First-principles data

A N substitutional on Te in CsLiHgTe2 in I-4m2 (in the growth that favours it most) was studied in r2SCAN+rVV10 with HSE06 band edges, where its defect formation enthalpy with the Fermi energy at midgap equals 4.12 eV. Within r2SCAN with HSE06's shift, amorphous B34Al33Si33 oxide (remark: a learned potential made the glass) is found to have a theoretical Eg (Tauc) of 6.878 eV and a refractive index at a wavelength of 633 nm of 1.519. Yb2O2Te in P-3m1 (at 3 GPa) was studied in DFT-HSE06, where its unit-cell parameter a equals 3.771 Å, its length of lattice vector c equals 7.010 Å, its ρ equals 9.728 g/cm^3, its mean nearest-neighbour distance equals 2.368 Å and its Te-site bond length averaged over the 6 nearest neighbours equals 3.058 Å. Within DFT-r2SCAN, the (221) surface of ScWB4 in Cmmm is found to have a workfunction of 4.51 eV. Within DFT-PBEsol, Sr2MgSb2 in Cmc21 (-2.4% uniaxial strain along [001]) (remark: without LO-TO splitting) is found to have a highest-frequency Γ mode without LO–TO splitting of 252 cm⁻¹. Ba2ZnAl in R3m was studied in r2SCAN+SOC, where its volume per atom equals 41.2 Å³/atom. zinc-blende BN(111)B on a rhombohedral KLaS2(0001) substrate was studied in r2SCAN+rVV10, where its ideal work of separation (W_sep) equals 0.61 J m-2, its shortest interatomic distance across the interface equals 1.99 Å and its interface dipole Δ equals 3.98 eV. Within DFT-r2SCAN, Ag4TiS5 in I4 is found to have a distance to the convex hull of 75 meV/atom, an E_coh per atom of 3.55 eV atom⁻¹ and a ρ of 5.34 g/cm^3. Within r2SCAN+rVV10, K2VS2F in P-3m1 is found to have a volume per atom of 19.8 Å³/atom. NiSi in C2/m was studied in DFT-r2SCAN, where its lightness in the CIE L*a*b* color space equals 75, its a* equals -1, its yellowness (b*) equals 2 and its chroma C* equals 3. Within DFT-r2SCAN, Ir3ZnB2 in Pmma is found to have an ε2^inter(3 eV) of 14 and an ε2^inter(5 eV) of 9.4. Within r2SCAN with HSE06 band edges, interstitial Ag in AgScSe2 in P-3m1 (in the growth that favours it most) is found to have a formation energy (charge +1, Fermi level at VBM) of 0.30 eV and a formation energy (charge 0, Fermi level at VBM) of 1.81 eV. Within DFT-r2SCAN, Ta2NiGe in P-1 is found to have a small-sphere absorption in water over the 400–700 nm range of 12 μm²/μm³ and a small-sphere absorption in water over the 700–1350 nm range of 4.9 μm²/μm³. Within r2SCAN+D4, SbAsOSeS in P21 is found to have a theoretical VBM–CBM gap of 2.20 eV. A Mg substitutional on La in La3AgO6 in P2/m (site 2n at 0.39 0.5 0.23) was studied in r2SCAN with HSE06 band edges, where its unpaired-spin count for q = +2 equals 1, its unpaired-spin count for q = +1 equals 0.00 and its unpaired-spin count for q = -1 equals 0.00. Substitutional B next to F at an interstitial site in diamond-cubic germanium was studied in DFT-HSE06, where its total magnetic moment in charge state 0 equals 0 Bohr magnetons and its total magnetic moment in charge state -2 equals 0 Bohr magnetons. La6Bi5Sb in C2/m was studied in r2SCAN+rVV10, where its theoretical band gap with SOC equals 0.00 eV. Within DFT-r2SCAN, strontium stannate in P4/mbm is found to have a Vzz at the Sr nucleus of 8.75 ×10²¹ V/m², an asymmetry parameter η of the Sr EFG tensor of 0.24, a magnitude of the Sr quadrupole coupling constant of 64.5 MHz, a Sr NQR frequency ν_NQR (highest line) of 10.7 MHz, a Vzz at the Sn nucleus of 1.79 ×10²¹ V/m² and an asymmetry parameter η of the Sn EFG tensor of 0.00. Experiment gives SrSnO3 (Pnma) a field gradient asymmetry of 0.73 (for Sr, by nuclear magnetic resonance) and a quadrupole coupling of 31.6 MHz (for Sr, for ⁸⁷Sr, by nuclear magnetic resonance). Within r2SCAN+rVV10, aluminum oxide chloride in Pca21 (at 600 K) is found to have a lattice part of the thermal conductivity along c of 4.5 W m⁻¹ K⁻¹. DyRhBi in P-62m was studied in DFT-r2SCAN, where its heat of formation equals -0.84 eV atom⁻¹. CsAg2AsO4 in I-42m was studied in DFT-r2SCAN, where its n(As 4p) per atom summed over filled states equals 1.2, its VBM-referenced center of mass of the occupied As 4p partial DOS equals -5.23 eV, its n(O 2p) per atom summed over filled states equals 5.1 and its VBM-referenced center of mass of the occupied O 2p partial DOS equals -3.12 eV. Within DFT-r2SCAN, TiV3W4 in Pmmm is found to have an ε2^inter(3 eV) of 20 and an ε2^inter(5 eV) of 21. TiPd3 in P63/mmc was studied in DFT-r2SCAN, where its mean Bader basin volume V_Bader of Ti equals 9.6 Å^3 and its mean Bader basin volume V_Bader of Pd equals 16.5 Å^3. Within DFT-r2SCAN, K3SiH7 in C2/m is found to have an electron effective mass of 0.71 m0. La3YO in Pm-3m (at 0.5 GPa) was studied in DFT (LDA), where its minimum optical phonon frequency ω_min at the Γ point (imaginary modes negative) equals 91.79 cm⁻¹. Within DFT-r2SCAN, the (110) surface of chalcopyrite zinc tin arsenide in I-42d is found to have a r2SCAN E_ads(CH4, molecular) of -0.08 eV. Within r2SCAN+rVV10, Rb4CuAuAs2 in C2/m is found to have a distance to the convex hull of 0.0 meV/atom, an E_coh per atom of 2.68 eV atom⁻¹, a ρ of 5.07 g/cm^3 and a ΔHf (incl. SOC) of -0.502 eV atom⁻¹. Al4N3P in Cm (+0.75% shear strain between [010] and [100]) was studied in PET-OMat-S (machine-learned potential), where its total energy per atom referenced to zero strain equals 0.232 meV/atom and its shearing stress (τ) equals 0.695 GPa. Within DFT-r2SCAN, SmFe4P12 in Im-3 is found to have a Vzz at the Sm nucleus of 0.00 ×10²¹ V/m², a Vzz at the Fe nucleus of 3.24 ×10²¹ V/m², an asymmetry parameter η of the Fe EFG tensor of 0.00, a Vzz at the P nucleus of -5.47 ×10²¹ V/m² and an asymmetry parameter η of the P EFG tensor of 0.68. Ir5Al4Ge in P4/mmm (-1% uniaxial strain along [110]) was studied in v2-sregTM, where its DOS near EF (about ±0.2 eV) equals 0.301 states/eV per atom. Within DFT-HSE06, an Al substitutional on Zr next to a Ta substitutional on Hf in ordered Hf0.5Zr0.5O2 in Pc (an ordered alloy) (remark: some electrons of Al_Zr–Ta_Hf(-3) may be the host's own) is found to have an E(2−/3−) - E_VBM of 5.22 eV and an E_CBM - E(2−/3−) of 0.36 eV. Within DFT-r2SCAN, V2FePt3 in Cmmm is found to have a fractional change in magnetic moment per fractional change in volume of 1.11 and a B of 212 GPa.